Simulation summary

Compound; Symmetry; Case; experimental value; Method; Remark; Result
Ta4Nb2C3P3; C2/c, #15; -; -; r2SCAN meta-GGA; -; ρλ along the worst axis 14.4 ×10⁻¹⁶ Ω m²
Sr2Pt4ZnGe3; P-4m2, #115; -; -; r2SCAN meta-GGA; -; "electron occupation of the 5d subshell per platinum atom 9.1; centroid of the occupied Pt 5d PDOS (EF = 0) -3.61 eV; electron occupation of the 3d subshell per zinc atom 10; centroid of the occupied Zn 3d PDOS (EF = 0) -7.49 eV; electron occupation of the 4s subshell per germanium atom 1.6; centroid of the occupied Ge 4s PDOS (EF = 0) -9.09 eV"
ruthenium tetraoxide; I-43m, #217; -; -; r2SCAN+rVV10; -; total magnetic moment per atom 0.00 μ_B/atom
RaGeAs2; P21/c, #14; -; -; HSE06+D3; -; calculated bandgap 1.03 eV
SrTiO3(110) (Pm-3m) deposited on GdScO3(100) (Pnma); -; -; -; r2SCAN+rVV10; -; "work of interfacial separation 2.94 J/m2; minimum distance across the interface d_min 1.97 Å; interface dipole potential 0.288 eV"
La4IrO7 (2 0 -3) surface; C2/m, #12; -; -; r2SCAN meta-GGA; -; surface energy σ 0.89 J/m2
Fe2CrSe4; Cm, #8; -; -; r2SCAN meta-GGA; -; "electric field gradient Vzz at Cr 0.94 ×10²¹ V/m²; Cr quadrupolar asymmetry parameter ηQ 0.98; magnitude of CQ(Cr) 3.42 MHz; max. NQR freq. (Cr) 1.96 MHz"
Rb2NaPu3O12; R-3m, #166; -; -; r2SCAN+U; -; "energy above the convex hull 77 meV atom⁻¹; density ρ 5.85 g/cm³"
Nb5Co3; Im-3m, #229; -; -; GGA-PBEsol; -; calculated bandgap 0.00 eV
LuHBrI; P-3m1, #164; P-3m1 chemical order, 10% hetero-pairs; -; revPBE0; -; calculated bandgap 4.98 eV
gamma-manganous sulfide; P63mc, #186; pressure: 1.5 GPa; -; PBEsol+DMFT; not the ground state; "maximum PM-phase persistent d-shell moment 4.416 μ_B; max. instantaneous d moment 4.468 μ_B"
Gd2W2O9; P21/c, #14; -; -; HSE06 hybrid DFT; -; "calculated smallest direct band-gap energy Eg,dir 4.74 eV; calculated band gap including spin-orbit coupling 4.70 eV"
MgNi6As3P; P-6m2; -; -; r2SCAN meta-GGA; -; "real permittivity ε′ at 633 nm -0.82; optical dielectric constant (imaginary part, 633 nm) 14"
CuMnO2; C2/m, #12; -; bulk modulus 116 GPa (monoclinic distorted delafossite, powder, synchrotron XRD in diamond anvil cell); r2SCAN+U; -; "pressure coefficient of the highest-frequency mode 4.9 cm-1/GPa; −∂ln ν/∂ln V for the topmost phonon mode 0.80; γ_min for phonon modes with ω ≥ 50 cm-1 -0.31; bulk modulus of elasticity 112 GPa"
Mg14ZrZn; P-6m2; -; -; r2SCAN meta-GGA; -; ρλ along the worst axis 27.1 ×10⁻¹⁶ Ω m²
Ag2CuIn4; C2/m; (001) surface, 10.8 Å film; -; DFT-LDA; doubtful; electronic DOS in a window of about ±0.2 eV centered on the Fermi energy 0.429 states/eV per atom